Computed values

At the r2SCAN+rVV10 level, Y8C3O in R-3m shows an electron population outside the atomic regions per formula unit of 2.21.

At the PET-OMat-S (machine-learned potential) level, Al_B (site 3 of 3) in monoclinic Ti2B3 in C2/c, no. 15 (1 in 30) shows an energy of substitution of 3.24 eV.

At the r²SCAN level, hexagonal LaZnAsN(11-20) in P6_3mc, no. 186 (4.0 Å film) shows a surface formation energy of 0.76 J/m2.

According to rVV10, monoclinic C22F14 in C2/m, no. 12 (at 2 GPa) has an atomic volume of 11.1 Å³/atom. Experiment gives C22F14 (C2/m) at ambient pressure a volume of 12.50 Å³/atom (diffraction).